Computed values

We ran HISS on YSr$_{2}$ (space group I4/mmm, #139) and found that its theoretical band gap is 0.00 eV.
In the lab, TiO2 (phase not stated) shows a band gap of 3.01 eV. We ran HSE06 hybrid DFT on titania (space group P3$_{1}$21, #152) and found that its theoretical band gap is 5.24 eV.
When MoCo2Au2 (space group P-3m1) is calculated with HSE06 hybrid DFT, the theoretical band gap is 0.00 eV.
We ran HSE06 hybrid DFT on Bi$_{2}$SnIn$_{2}$Ca (space group Pmc2$_{1}$, #26) and found that its theoretical band gap is 0.00 eV.
We ran HSE06 hybrid DFT on PbSnCa$_{2}$AsP (space group P4mm, #99) (biaxially strained by +3% in the (001) plane) and found that its theoretical band gap is 0.00 eV.
We ran HSE06 hybrid DFT on BeCN$_{2}$ (space group I$\bar{4}$m2, #119) and found that its theoretical band gap is 5.02 eV.
In the lab, BiYO3 (defective fluorite-type cubic, Fm-3m) shows a smallest direct gap of 3.6 eV (film, spectroscopic ellipsometry and optical transmission). We ran HSE06 hybrid DFT on BiYO$_{3}$ (space group R$\bar{3}$, #148) and found that its theoretical band gap is 3.86 eV.
When Y$_{3}$Gd$_{2}$CaNaO$_{5}$Br$_{2}$Cl$_{4}$ (space group Cm, #8) is calculated with HSE06 hybrid DFT, the theoretical band gap is 0.87 eV.
When BiInS3 (Pnma) is measured, the band gap is 1.3 eV (film, 500 nm, optical absorption). When BiInS$_{3}$ (space group Cmc2$_{1}$, #36) is calculated with DD-r2SCANH+SOC, the theoretical band gap is 1.91 eV.
When Ca$_{5}$BaTe$_{6}$ (space group C2/m, #12) is calculated with HSE06 hybrid DFT, the theoretical band gap is 2.26 eV.
When NaKCsSb (space group P$\bar{3}$m1, #164) (uniaxial strain ε = -1.5% along [11$\bar{2}$0]) is calculated with HSE06 hybrid DFT, the theoretical band gap is 0.95 eV.
When Rb2NaInF6 (space group I4/m) (+3.6% biaxial strain in the (110) plane) is calculated with HISS+SOC, the theoretical band gap is 8.70 eV.
When CaSF (space group C2/m, #12) is calculated with HSEsol+SOC, the theoretical band gap is 3.06 eV.
When ZrAuBa$_{2}$S$_{5}$ (space group Cmc2$_{1}$, #36) is calculated with HSE06 hybrid DFT, the theoretical band gap is 0.00 eV.
We ran HSE06 hybrid DFT on HfSSe (space group P63mc) (-0.75% uniaxial strain along [1-100]) and found that its theoretical band gap is 1.54 eV.
We ran HSE06 hybrid DFT on ZnSr$_{3}$Te$_{4}$ (space group P$\bar{4}$2$_{1}$c, #114) and found that its theoretical band gap is 2.35 eV.